When the barium strontium zinc fluoride BaSr3ZnF10 [#107] is calculated with r²SCAN, the V/N is 15.1 A^3/atom.
When the aluminum indium nitride AlInN2 [#166] is calculated with MACE-MPA-0 (machine-learned potential), the V/N is 10.7 A^3/atom.
As measured, Sb4O5Br2 (P21/c) has a volume of 20.61 Å³/atom (293 K, diffraction). We ran r²SCAN on Sb4O5Br2 [P21/c] and found that its V/N is 21.2 A^3/atom.
When intermetallic TiTa2Al [#123] is calculated with PET-OMAD-S (machine-learned potential), the V/N is 16.8 A^3/atom.
When GaAs (F-43m) is measured, the volume is 22.59 Å³/atom (diffraction). We ran GFN1-xTB (tight binding) on wurtzite gallium arsenide and found that its V/N is 24.1 A^3/atom.
When the barium magnesium fluoride BaMg2F6 [#123] is calculated with r²SCAN, the V/N is 14.2 A^3/atom.
Experimentally, LaPd3 (Pm-3m) has a volume of 18.89 Å³/atom (diffraction). We ran GGA-PBE on L12 LaPd3 [Pm-3m] and found that its V/N is 18.9 A^3/atom.
When InGaAl10N6P6 [#1] is calculated with LDA, the V/N is 14.9 A^3/atom.
We ran r2SCAN+rVV10 on KCrSe2 [R-3m] and found that its V/N is 23.1 A^3/atom.
When the cesium uranium oxide Cs4UO5 [#87] is calculated with GGA-PBEsol, the V/N is 25.5 A^3/atom.
We ran r2SCAN+U on HgFeOF2 [#98] and found that its V/N is 14.6 A^3/atom.
We ran r2SCAN+rVV10 on Tl2PtBrCl3 [Amm2] and found that its V/N is 30.3 A^3/atom.
When the lithium barium sulfide Li2BaS2 [#139] is calculated with r2SCANh, the V/N is 20.3 A^3/atom.
Experimentally, Ho3SbO3 (C2/m) has a volume of 18.28 Å³/atom (293 K, diffraction). When Ho3SbO3 [#12] is calculated with r²SCAN, the V/N is 18.1 A^3/atom.
When the zinc gallium bismuth telluride ZnGaBiTe [#160] is calculated with r2SCAN+rVV10, the V/N is 29.8 A^3/atom.
In experiments on MgMoO4 (C2/m), the volume is 13.23 Å³/atom (293 K, diffraction). We ran r2SCAN+rVV10 on β-magnesium molybdate and found that its V/N is 13.2 A^3/atom.